Within r2SCAN meta-GGA, Ir2 Nb2 Sr1 (space group I4/mmm) is found to have a CIELAB lightness of 72, a CIE a* of 1, a CIE 1976 b* coordinate of -4 and a CIELAB chroma C* of 4.
Within r2SCAN+rVV10, ordered Ba0.75Sr0.25Te (space group Cmmm) (T = 600 K) is found to have a median free path of the heat carriers of 16 nm, a κ-weighted median phonon speed of 1.6 km/s and a median phonon scattering time for heat-carrying modes of 8.5 ps.
the BP(110)/BeO(11-20) heterojunction was studied in r2SCAN+rVV10 with HSE06 band edges, where its valence band offset ΔEv (positive if lower in the substrate) equals 2.73 eV and its conduction band offset ΔEc (positive if lower in the substrate) equals -4.91 eV.
Within r2SCAN meta-GGA, ordered In1.5Al0.5O3 (space group R-3) is found to have an electron eff. mass (ab plane) of 0.25 mₑ and an electron effective mass along [001] of 0.26 mₑ.
Within r2SCAN+rVV10, YSc5Sb6 (space group C2/m) is found to have a bulk elastic modulus of 71 GPa.
Within r2SCAN meta-GGA, Ca2GeSi (space group Amm2) is found to have a main component Vzz of the EFG tensor at Ge of -9.57 ×10²¹ V/m², a germanium electric field gradient (EFG) asymmetry parameter of 0.72, an unsigned quadrupole coupling constant (QCC) of Ge of 45.4 MHz, a highest ν_NQR(Ge) of 7.23 MHz, a main component Vzz of the EFG tensor at Si of -3.90 ×10²¹ V/m² and a silicon electric field gradient (EFG) asymmetry parameter of 0.80.
Within r2SCAN meta-GGA, Mg2BeHgZn2Te6 (space group C2) (+2.25% shear strain between [100] and [010]) is found to have a theoretical direct band gap of 1.619 eV.
Within r2SCAN meta-GGA, La4 Pd3 Ru1 (space group Pmm2) is found to have a Fermi-level DOS projected onto La 5d orbitals (per eV per La atom) of 0.75, a Fermi-level DOS projected onto La 4f orbitals (per eV per La atom) of 0.066, a Fermi-level DOS projected onto Ru 4d orbitals (per eV per Ru atom) of 0.38 and a Fermi-level DOS projected onto Pd 4d orbitals (per eV per Pd atom) of 0.088.
Ag1 Al1 Y6 (space group I4/mmm) was studied in r2SCAN meta-GGA, where its ρλ along the worst axis equals 364 ×10⁻¹⁶ Ω m².
ScNbP2 (space group R-3m) was studied in r2SCAN meta-GGA, where its lowest zone-center optical phonon frequency (negative if imaginary) equals 158.5 cm-1.
Mg1 O8 V4 (space group Pm) was studied in r2SCAN+U, where its effective density of states in the valence band at 300 K equals 2.4e+20 cm^-3, its E(VB) − E(VB−1) in the spin channel of the valence-band maximum equals 0.09 eV and its splitting between the highest spin-up and highest spin-down valence states equals 2.38 eV.
Within DFT (PBEsol), vanadium replacing Ti (site 1 of 3) in C7 Mo2 Ti5 (space group R-3m) (x_V = 20%) is found to have a density of electronic states g(E) within roughly 0.4 eV on either side of the Fermi level of 0.329 states/eV per atom.
Within rVV10, Ge1 Se1 (space group I4/m) is found to have a cell volume per atom of 29 A^3/atom. As measured, Ge1 Se1 (Pnma) has a volume of 22.57 Å³/atom (diffraction).
Within PBE0, the complex formed by interstitial Cu and La replacing Al in α-Al2O3 (space group R-3c) (remark: La_Al–Cu_i(+2) is lower with its parts further apart) is found to have a pair binding energy for La(Al)^× + Cu(i)^•• → (La(Al)–Cu(i))^•• (positive means attraction) of 0.24 eV.
Nb1 Sn1 Te2 (space group P-6m2) was studied in r2SCAN+rVV10 (remark: metallic, and in good metals electrons carry most of the heat), where its ratio of bulk to shear moduli (K/G) equals 2.78, its compressional wave velocity equals 3.37 km/s, its shear sound velocity equals 1.66 km/s, its average elastic wave velocity vm equals 1.87 km/s, its Debye temperature TD equals 183 K and its glass limit of κ_lat equals 0.40 W m⁻¹ K⁻¹.
Cu1 Rh2 Sb1 (space group I4/mmm) was studied in r2SCAN meta-GGA, where its elastic modulus c11 equals 285 GPa, its elastic modulus c12 equals 135 GPa, its elastic modulus c13 equals 184 GPa, its elastic modulus c33 equals 239 GPa, its elastic modulus c44 equals 95.3 GPa and its elastic modulus c66 equals 87.1 GPa.